Simulation summary

crystal; space group; system; method; volume per atom [A^3/atom]; measured
cubic ScWV4; F-43m, No. 216; -; WC; 14.8; -
cubic Co6BSnPb; F-43m, No. 216; -; r²SCAN; 12.8; -
tetragonal Zr2MoCu; P4/mmm, No. 123; -; r2SCAN+SOC; 18.0; -
rhombohedral Ta4W; R-3m, No. 166; -; HSE06; 17.6; -
C8H6BrCl3O; P-1; -; r2SCAN+rVV10; 12.8; volume 13.93 Å³/atom (293 K, diffraction)
tetragonal Ba2CuZn3Sn4; P-4m2, No. 115; -; r²SCAN; 25.0; -
monoclinic Pb4Sn3S6Se; Cm, No. 8; [010] axis strained uniaxially by -2%; r²SCAN; 26.3; -
orthorhombic TaPt2; Cmcm, No. 63; -; GGA-PBEsol; 15.9; volume 15.90 Å³/atom (diffraction)
Ta2Mo3W3; Pmmm; 1 + 1 superlattice; EAM (force field); 16.2; -
triclinic Cs6U5O12(AsO4)4; P-1, No. 2; -; r²SCAN; 19.0; -
tetragonal BaCoCl4; I41/amd, No. 141; -; r2SCAN+U+rVV10; 31.4; -
monoclinic Ni2IrZn8; C2/m, No. 12; -; r²SCAN; 13.0; -
orthorhombic La7GdO12; I212121, No. 24; -; r²SCAN; 18.1; -
hexagonal CrAs2; P-6m2, No. 187; -; GGA-PBEsol; 16.7; -
tetragonal K2YbMgP2; P-4m2, No. 115; -; r2SCAN+rVV10; 27.1; -
orthorhombic VPd5; Cmmm, No. 65; (100) plane strained biaxially by -0.8%; MEAM (force field); 14.5; -
Na3Li3Lu4O9; P21/m; -; HSE06; 12.3; -
orthorhombic Ca4Ga3Ge; Pmm2, No. 25; -; r²SCAN; 26.0; -
WC-type ZrSe; -; -; LDA; 19.1; -
monoclinic C2H14N2O16P4Sc2; P2/c, No. 13; -; r2SCAN+rVV10; 9.1; volume 9.23 Å³/atom (173 K, diffraction)
tetragonal Ti4FeGe3; I4/mcm, No. 140; -; r²SCAN; 15.2; -
monoclinic Mg2Cd4TeSSe4; C2/m, No. 12; -; r²SCAN; 22.7; -
trigonal Ge3C; P3m1, No. 156; -; TM; 16.8; -
tetragonal Pt2NiIn; I4/mmm, No. 139; -; r²SCAN; 15.2; -
trigonal Ga3AsSb2; P3m1, No. 156; under an applied pressure of 6 GPa; LDA; 23.9; -
Sr3Ga3N5; P-1; -; r²SCAN; 15.3; -
hexagonal Hf2InP; P63/mmc, No. 194; -; r²SCAN; 20.6; -
tetragonal BaSr8La3O12; P4/mmm, No. 123; -; r²SCAN; 17.4; -
tetragonal Cu2GaBTe4; I-4, No. 82; [100] axis strained uniaxially by -0.5%; r²SCAN; 24.4; -
monoclinic YHSeS; Pm, No. 6; -; r2SCAN+D3(BJ); 22.8; -
tetragonal Hf2CB; I41/amd, No. 141; -; LAK; 13.4; -
SrSmInSeS3; Pnma; -; r2SCAN+rVV10; 23.9; -